{"compound": "Co5Pt4", "space_group": "I4/mmm", "system": "(100) surface, 7.8 Å film", "method": "DFT-PBEsol", "DOS within ~0.2 eV of EF [states/eV per atom]": 1.146, "electron spin polarization in an energy window around EF [%]": -57.63, "largest single-site spin moment (m_max) [μB]": 2.008}
{"compound": "BaHfSi3O9", "space_group": "P-6c2", "system": "P on Si's site, in the growth that favours it most", "method": "r²SCAN with HSE06 band edges", "defect formation energy with EF halfway between the VBM and CBM [eV]": 0.07}
{"compound": "intermetallic TiRh2Al", "space_group": "P4/mmm", "method": "DFT-PBEsol", "remark": "doubtful", "ρλ figure of merit for c-axis transport [10⁻¹⁶ Ω m²]": 29.87}
{"compound": "AuCu6Ge", "space_group": "P-6m2", "method": "DFT (r2SCAN)", "formation energy [eV per atom]": 0.0}
{"compound": "Cl6HMnRb2", "space_group": "I4/mmm", "method": "r²SCAN+U+rVV10", "closest H–Cl contact distance [angstrom]": 1.56, "closest Mn–Cl contact distance [angstrom]": 2.28, "closest Rb–Cl contact distance [angstrom]": 3.45}
{"compound": "zinc blende MgSe", "system": "native Se interstitial", "method": "r²SCAN+rVV10 with HSE06 band edges", "zero-phonon transition energy for electron capture by the q = +1 defect [eV]": 2.99, "Franck–Condon relaxation energy on electron trapping by the +1 charge state [eV]": 0.42, "⟨ħω⟩ (e⁻ capture, initial q = +1) [meV]": 33, "lower bound on the HR factor for electron capture at charge +1": 12.7, "classical electron capture barrier for charge state +1 [eV]": 3.92, "emission peak energy for radiative electron capture in charge state +1 [eV]": 2.57}
{"compound": "intermetallic CaAuSn", "space_group": "Imm2", "method": "DFT (r2SCAN)", "calculated energy gap including spin-orbit interaction [eV]": 0.00}
{"compound": "C30H18F4", "space_group": "P-1", "method": "r²SCAN+rVV10", "convex hull distance ΔE_hull [meV per atom]": 221, "energy of cohesion [eV per atom]": 5.45, "crystal density [g cm⁻³]": 1.54}
{"compound": "β′-Cu4Ti", "measured": "Cu4Ti (Pnma): formation enthalpy -27.65 kJ/mol (calorimetry)", "method": "DFT-PBEsol", "formation energy [eV per atom]": -0.1}
{"compound": "terbium tantalum oxide TbTaO4", "space_group": "P2/c", "method": "DFT (r2SCAN)", "highest polar LO phonon frequency [1/cm]": 832}
{"compound": "P4/mmm BaNb7O9(001) on I41md NbAs(001)", "method": "r²SCAN+rVV10", "minimum interfacial distance [angstrom]": 2.16}
{"compound": "copper scandium oxide CuSc2O", "space_group": "R3m", "system": "+3% equibiaxial strain in (0001)", "method": "DFT (r2SCAN)", "unit cell dimension a [angstrom]": 3.262, "c-axis length [angstrom]": 19.63, "crystal density [g cm⁻³]": 4.667, "average nearest-neighbor distance [angstrom]": 2.386, "smallest first-neighbour distance of scandium [angstrom]": 2.249, "longest Sc bond length in the first coordination shell [angstrom]": 2.337}
{"compound": "Ni5PdTe8", "space_group": "F-43m", "method": "DFT (r2SCAN)", "net magnetization [T]": 0.033, "spin polarization at EF [%]": 7}
{"compound": "titanium manganese germanide Ti2Mn3Ge", "space_group": "P63/mmc", "method": "DFT (r2SCAN)", "lightness in the CIE L*a*b* color space": 78, "a* coordinate in CIELAB color space": 2, "b* coordinate in CIELAB colour space": 1, "C*": 2}
{"compound": "HfGe2/Ga2AsSb(001) stack", "method": "DFT (r2SCAN)", "interfacial energy γ [J/m²]": -0.02}
{"compound": "SrCaU2O8", "space_group": "P2/m", "system": "neutral O vacancy (site 2 of 4), 24-atom cell", "method": "optPBE-vdW", "net magnetic moment of the simulation cell (spin only) [μB]": 2, "largest single-site spin moment (m_max) [μB]": 0.828}
{"compound": "intermetallic MnFeCo2Ni4", "space_group": "Pmm2", "system": "same cell size and shape as MnFePd2Ni4", "method": "optPBE-vdW", "DOS within ~0.2 eV of EF [states/eV per atom]": 0.958, "electron spin polarization in an energy window around EF [%]": -53.43, "largest single-site spin moment (m_max) [μB]": 3.426}
{"compound": "Ca0.5Pb0.5Sn0.75Ti0.25O3/KNbO3 on Ca0.5Pb0.5Sn0.75Ti0.25O3(001)", "method": "a dielectric-dependent hybrid with spin–orbit coupling", "valence band discontinuity ΔEv (positive if higher in Ca0.5Pb0.5Sn0.75Ti0.25O3) [eV]": 0.735, "calculated bandgap of Ca0.5Pb0.5Sn0.75Ti0.25O3 [eV]": 3.753, "calculated bandgap of KNbO3 [eV]": 2.910}
{"compound": "NiPt6Al2", "space_group": "Fmmm", "method": "DFT (r2SCAN)", "remark": "metallic, and in good metals electrons carry most of the heat", "bulk-to-shear modulus ratio": 2.85, "compressional wave velocity [km s⁻¹]": 4.53, "vt [km s⁻¹]": 2.21, "vm [km s⁻¹]": 2.49, "characteristic Debye temperature Θ [K]": 305, "κ_min [W m-1 K-1]": 0.85}
{"compound": "intermetallic YMgTl", "space_group": "P63/mmc", "method": "Eliashberg theory (on r²SCAN's linear response, with PBEsol's spin-orbit correction)", "Sommerfeld constant from r2SCAN with any spin-orbit coupling correction included [mJ/(mol K²)]": 1.32, "anisotropic Eliashberg Tc with the r2SCAN functional (incl. SOC correction, if any) [K]": 0.0, "λep": 0.13, "isotropic Migdal–Eliashberg critical temperature [K]": 0.0, "λep⟨(ħω)²⟩ in r²SCAN, including any correction for spin–orbit coupling [meV²]": 32, "Allen-Dynes logarithmic average frequency ωln (r2SCAN, any SOC correction included) [meV]": 11.7}
{"compound": "cubic BaSnO3(100) covered by rhombohedral KYS2(10-14)", "method": "r²SCAN+rVV10", "interface separation energy [J/m²]": 2.05, "minimum interfacial distance [angstrom]": 2.43, "interfacial dipole shift [eV]": 0.281}
{"compound": "barium strontium mercury phosphide BaSrHgP2", "space_group": "Cmc21", "method": "hybrid DFT (HSE06)", "lowest q = 0 optical phonon frequency ν_opt (minus sign if imaginary) [1/cm]": 50.02}
{"compound": "O12Rh2S3", "space_group": "R-3", "method": "DFT (r2SCAN)", "electric field gradient Vzz at S [×10²¹ V/m²]": 1.38, "EFG asymmetry parameter η at the S site": 0.15, "absolute value of eQV_zz/h at the sulfur nucleus [MHz]": 2.32, "position of the highest-frequency peak in the sulfur NQR spectrum [MHz]": 1.16}
{"compound": "GaAs/Si0.0625Ge0.8125Sn0.125 on Ge(110)", "method": "HSE06 with spin–orbit coupling", "valence band discontinuity ΔEv (positive if higher in GaAs) [eV]": -0.781, "calculated bandgap of GaAs [eV]": 1.306, "calculated bandgap of Si0.0625Ge0.8125Sn0.125 [eV]": 0.390}
{"compound": "radium europium silver sulfide RaEuAgS3", "space_group": "C2/m", "method": "r²SCAN+rVV10", "DOS-weighted average of E − EF over occupied S 3p states [eV]": -2.13}
{"compound": "Ge8Se7S", "space_group": "P-1", "method": "r²SCAN with spin–orbit coupling", "spin-splitting energy ΔE (VB) [meV]": 0.00, "valence-band spin-splitting coefficient α [eV Å]": 0.00, "spin-splitting energy ΔE (CB) [meV]": 0.00, "conduction band spin splitting parameter αc [eV Å]": 0.00}
{"compound": "Cs5F4FrH2", "space_group": "C2/m", "method": "hybrid DFT (HSE06)", "calculated electronic band gap [eV]": 4.1}
{"compound": "intermetallic IrPd3Ga4", "space_group": "R3", "method": "DFT (r2SCAN)", "second-order elastic constant C11 [GPa]": 238, "second-order elastic constant C12 [GPa]": 127, "second-order elastic constant C13 [GPa]": 131, "second-order elastic constant C33 [GPa]": 248, "second-order elastic constant C44 [GPa]": 51.7, "second-order elastic constant C14 [GPa]": 2.3}
{"compound": "CoSc2ZrO6", "space_group": "Ibca", "method": "r²SCAN+U", "remark": "the magnetic order is undecided", "largest atomic magnetic moment [μB]": 2.63, "lowest energy among non-FM spin configurations, referenced to FM [meV per magnetic atom]": -1}
{"compound": "thallium lead yttrium chloride TlPb2YCl8", "space_group": "P2/m", "method": "r²SCAN+rVV10 shifted to the HSE06 gap", "n(589 nm) at 22° from c": 1.95, "refractive index at 589 nm in a direction 22° from the a axis": 1.97, "real part of the refractive index for E ∥ b at 589 nm": 2.01}
{"compound": "intermetallic MgZnSn", "space_group": "P63mc", "method": "DFT (r2SCAN)", "absolute value of eQV_zz/h at the zinc nucleus [MHz]": 5.09, "position of the highest-frequency peak in the zinc NQR spectrum [MHz]": 1.53, "electric field gradient Vzz at Sn [×10²¹ V/m²]": 4.20, "EFG asymmetry parameter η at the Sn site": 0.00}
{"compound": "hafnium niobium titanium carbide HfNbTi2C4", "space_group": "Cmmm", "method": "optB88-vdW", "DOS within ~0.2 eV of EF [states/eV per atom]": 0.261}